formula, symmetry, case, experimental value, method, result
TiCl3, C2/m, -, -, r2SCAN+rVV10, max. atomic moment 0.82 Bohr magnetons; magnetisation μ_0M 0.13 T
NiHg, Pm-3m, compare: mixture, NiHg (P4/mmm): volume 13.99 Å³/atom (diffraction), DFT (PBEsol), PBEsol equilibrium volume 14.74 Å^3/atom; E_f (PBEsol) 0.118 eV/atom
Hg3 Sr1, No. 194, -, -, DFT (r2SCAN), cell volume per atom 27 Å^3/atom
B2O3, Cmcm, -, B2O3 (phase not stated): formation enthalpy -1264 kJ/mol (298 K), DFT (r2SCAN), formation energy from the elements -2.5 eV/atom